{"compound": "L21 MgNi2Sb", "method": "DFT (r2SCAN)", "λep": 0.57, "share of the total EPC constant due to the three lowest-frequency phonon branches [%]": 69, "superconducting transition temperature [K]": 1.3, "Tc^aniso [K]": 1.9, "critical temperature Tc estimated with McMillan's equation [K]": 1.5, "Tc^AD [K]": 1.5}
{"compound": "Ni8Ge", "space_group": "#139", "method": "DFT-PBEsol", "minority-spin electron-phonon coupling constant λ": 0.23, "minority-spin transport electron-phonon coupling constant": 0.24}
{"compound": "NiPd2Zn3", "space_group": "P4/mmm", "method": "DFT (r2SCAN)", "λep": 0.21, "share of the total EPC constant due to the three lowest-frequency phonon branches [%]": 43, "superconducting transition temperature [K]": 0.00, "Tc^aniso [K]": 0.00, "Sommerfeld constant γ including the electron-phonon factor (1 + λ) [mJ/(K² mol of formula units)]": 6.4, "N_↑(EF) + N_↓(EF) [per eV per atom]": 0.37}
{"compound": "L12 CuAu3", "method": "DFT (r2SCAN)", "λep": 0.23, "share of the total EPC constant due to the three lowest-frequency phonon branches [%]": 42, "superconducting transition temperature [K]": 0.00, "Tc^aniso [K]": 0.00, "Sommerfeld constant γ including the electron-phonon factor (1 + λ) [mJ/(K² mol of formula units)]": 3.3, "N_↑(EF) + N_↓(EF) [per eV per atom]": 0.28}
{"compound": "NbV2C", "space_group": "Cmcm", "method": "DFT (r2SCAN)", "λep": 0.24, "share of the total EPC constant due to the three lowest-frequency phonon branches [%]": 23, "superconducting transition temperature [K]": 0.00, "Tc^aniso [K]": 0.00, "Sommerfeld constant γ including the electron-phonon factor (1 + λ) [mJ/(K² mol of formula units)]": 4.9, "N_↑(EF) + N_↓(EF) [per eV per atom]": 0.42}
{"compound": "cubic Laves phase LaAl2", "method": "DFT (r2SCAN)", "λep": 0.63, "share of the total EPC constant due to the three lowest-frequency phonon branches [%]": 29, "superconducting transition temperature [K]": 3.1, "Tc^aniso [K]": 3.2, "critical temperature Tc estimated with McMillan's equation [K]": 3.5, "Tc^AD [K]": 3.6, "experimental value": "superconducting temperature = 3.23 K"}
{"compound": "fluorite-type PtAl2", "space_group": "#225", "method": "DFT (r2SCAN)", "λep": 0.43, "share of the total EPC constant due to the three lowest-frequency phonon branches [%]": 57, "superconducting transition temperature [K]": 0.43, "Tc^aniso [K]": 0.44, "critical temperature Tc estimated with McMillan's equation [K]": 0.56, "Tc^AD [K]": 0.57, "experimental value": "superconducting temperature = 0.55 K"}
{"compound": "Pt2In3", "space_group": "#164", "method": "DFT (r2SCAN)", "λep": 0.22, "share of the total EPC constant due to the three lowest-frequency phonon branches [%]": 38, "superconducting transition temperature [K]": 0.00, "Tc^aniso [K]": 0.00, "Sommerfeld constant γ including the electron-phonon factor (1 + λ) [mJ/(K² mol of formula units)]": 2.9, "N_↑(EF) + N_↓(EF) [per eV per atom]": 0.20}
{"compound": "B2 TiTc", "method": "DFT (r2SCAN)", "λep": 0.45, "share of the total EPC constant due to the three lowest-frequency phonon branches [%]": 63, "superconducting transition temperature [K]": 0.88, "Tc^aniso [K]": 0.98, "critical temperature Tc estimated with McMillan's equation [K]": 1.0, "Tc^AD [K]": 1.0}
{"compound": "rock-salt TmBi", "method": "DFT (r2SCAN)", "λep": 0.10, "share of the total EPC constant due to the three lowest-frequency phonon branches [%]": 25, "superconducting critical temperature Tc in the absence of 4f moments [K]": 0.00, "anisotropic superconducting Tc neglecting 4f magnetic moments [K]": 0.00, "Sommerfeld constant γ including the electron-phonon factor (1 + λ) [mJ/(K² mol of formula units)]": 0.58, "N_↑(EF) + N_↓(EF) [per eV per atom]": 0.11}
{"compound": "Ag3SnTe4", "space_group": "I-42m", "method": "PBEsol with spin–orbit coupling", "λep": 0.36, "share of the total EPC constant due to the three lowest-frequency phonon branches [%]": 39, "superconducting transition temperature [K]": 0.00, "Tc^aniso [K]": 0.00, "Sommerfeld constant γ including the electron-phonon factor (1 + λ) [mJ/(K² mol of formula units)]": 14, "N_↑(EF) + N_↓(EF) [per eV per atom]": 0.54}
{"compound": "YSc4O", "space_group": "Cmcm", "method": "DFT (r2SCAN)", "λep": 0.45, "share of the total EPC constant due to the three lowest-frequency phonon branches [%]": 21, "superconducting transition temperature [K]": 0.63, "Tc^aniso [K]": 0.90, "critical temperature Tc estimated with McMillan's equation [K]": 0.74, "Tc^AD [K]": 0.75}
{"compound": "LaRhSi3", "space_group": "#107", "method": "DFT (r2SCAN)", "λep": 0.54, "share of the total EPC constant due to the three lowest-frequency phonon branches [%]": 19, "superconducting transition temperature [K]": 2.2, "Tc^aniso [K]": 2.8, "critical temperature Tc estimated with McMillan's equation [K]": 2.6, "Tc^AD [K]": 2.6, "experimental value": "electron–phonon coupling constant = 0.5 (BaNiSn3-type tetragonal, ceramic, by McMillan's formula, specific heat with McMillan inversion), superconducting temperature = 2.7 K (tI10 (BaNiSn3 type))"}
{"compound": "Fe2CoAl", "space_group": "F-43m", "method": "DFT-PBEsol", "minority-spin electron-phonon coupling constant λ": 0.29, "minority-spin transport electron-phonon coupling constant": 0.28}